{"formula": "Fe2V4O13", "sg": "P4/m", "xc": "r²SCAN+U", "mass density [g/cm^3]": 2.12, "experimental value": "Fe2V4O13 (phase not stated): density 3.12 g/cm³ (crystalline phase)"}
{"formula": "TaWC", "sg": "P3m1", "xc": "PBEsol with the coupling to phonons", "Sommerfeld coefficient [mJ/(mol K²)]": 3.09}
{"formula": "CaBe3O4", "sg": "C2", "xc": "DFT (r2SCAN)", "mass density [g/cm^3]": 2.69, "cohesive energy of the solid [eV atom⁻¹]": 5.94}
{"formula": "B2 TaRu", "xc": "DFT (r2SCAN)", "mass density [g/cm^3]": 14.84, "energy above the convex hull of competing phases [meV/atom]": 98, "cohesive energy of the solid [eV atom⁻¹]": 7.46, "DOS at the Fermi level [per eV per atom]": 0.99, "experimental value": "TaRu (L1_0, P4/mmm): density 14.83 g/cm³"}
{"formula": "Cs6PdPt2", "sg": "Immm", "xc": "DFT (PBE)", "mass density [g/cm^3]": 4.96, "cohesive energy of the solid [eV atom⁻¹]": 2.13}
{"formula": "IrCuAl2", "sg": "P4/mmm", "xc": "DFT (PBEsol)", "bulk resistivity at room temperature [μΩ·cm]": 12}
{"formula": "CaTaP2", "sg": "P63/mmc", "xc": "DFT (PBE)", "volume [Å^3/atom]": 19}
{"formula": "CuNb2Se4", "sg": "Pnnm", "xc": "r²SCAN+rVV10", "mass density [g/cm^3]": 6.95, "energy above the convex hull of competing phases [meV/atom]": 33, "cohesive energy of the solid [eV atom⁻¹]": 4.92, "DOS at the Fermi level [per eV per atom]": 0.51}
{"formula": "PrMn2Si2", "sg": "I4/mmm", "xc": "DFT (r2SCAN)", "mass density [g/cm^3]": 5.65, "energy above the convex hull of competing phases [meV/atom]": -82, "DOS at the Fermi level [per eV per atom]": 0.61, "experimental value": "density 5.94 g/cm³ (ThCr2Si2 type, powder, 293 K, from lattice constants, neutron diffraction)"}
{"formula": "SrSb2", "sg": "P21/m", "xc": "r²SCAN+rVV10", "heat of formation [eV atom⁻¹]": -0.8}
{"formula": "Na2SO4", "sg": "P-3m1", "xc": "r²SCAN+rVV10", "total magnetic moment per atom [Bohr magnetons per atom]": 0.0}
{"formula": "Heusler ScCu2In", "xc": "DFT (PBEsol)", "bulk modulus [GPa]": 111}
{"formula": "Cs2KHgH4F", "sg": "I4/mcm", "xc": "DFT (r2SCAN)", "heat of formation [eV atom⁻¹]": -0.8}
{"formula": "KBa2SbO", "sg": "Cmcm", "xc": "r²SCAN+rVV10", "heat of formation [eV atom⁻¹]": -1.8}
{"formula": "TaWMoAl", "sg": "F-43m", "xc": "DFT (r2SCAN)", "electronic density of states near the Fermi level (within about 0.2 eV) [states/eV per atom]": 1.010, "mean Fermi velocity ⟨v_F⟩ [10⁵ m/s]": 3.674, "G_Hill [GPa]": 39.72, "modulus of elasticity (Hill average) [GPa]": 112.5, "elastic stiffness coefficient c11 [GPa]": 229.6, "elastic stiffness coefficient c12 [GPa]": 220.3}
{"formula": "YScAlN3", "sg": "P3m1", "case": "biaxially strained by -2% in the (0001) plane", "xc": "PW91", "calculated band gap E_g [eV]": 0.4}
{"formula": "NaCo3Se6", "sg": "Cm", "xc": "DFT (r2SCAN)", "mass density [g/cm^3]": 5.08, "energy above the convex hull of competing phases [meV/atom]": 31, "cohesive energy of the solid [eV atom⁻¹]": 3.49, "DOS at the Fermi level [per eV per atom]": 0.48}
{"formula": "CsO", "sg": "Immm", "case": "+2.4% (001) biaxial strain, out-of-plane dimension fixed", "xc": "HSE06@PBE", "calculated lowest direct bandgap [eV]": 3.305}
{"formula": "SmVO4", "sg": "P21/c", "xc": "DFT (r2SCAN)", "mass density [g/cm^3]": 5.67}
{"formula": "Cu5Fe3Se6Cl2", "sg": "I-43m", "xc": "DFT (r2SCAN)", "heat of formation [eV atom⁻¹]": -0.4}
{"formula": "TiSi2S4Br3", "sg": "Imma", "xc": "DFT (r2SCAN)", "calculated band gap E_g [eV]": 0.0}
{"formula": "AlB2-type LuB2", "xc": "DFT (r2SCAN)", "minimum optical phonon frequency ω_min at the Γ point (imaginary modes negative) [cm-1]": 356.5, "ab-plane electron-phonon resistivity at 300 K [μΩ·cm]": 10.14, "ρ_c (phonon-limited, 300 K) [μΩ·cm]": 10.41, "e-ph coupling constant": 0.371, "electron mean free path at 300 K [nm]": 11.95}
{"formula": "hexagonal-diamond Ge", "case": "under 1.5 GPa", "xc": "Tersoff (force field)", "volume [Å^3/atom]": 22, "experimental value": "Ge (Fd-3m) at ambient pressure: volume 22.64 Å³/atom (298 K, diffraction)"}
{"formula": "Ba2InO3F", "sg": "P4/nmm", "xc": "r²SCAN+rVV10", "calculated smallest valence-to-conduction band separation at the same k-point [eV]": 3.56}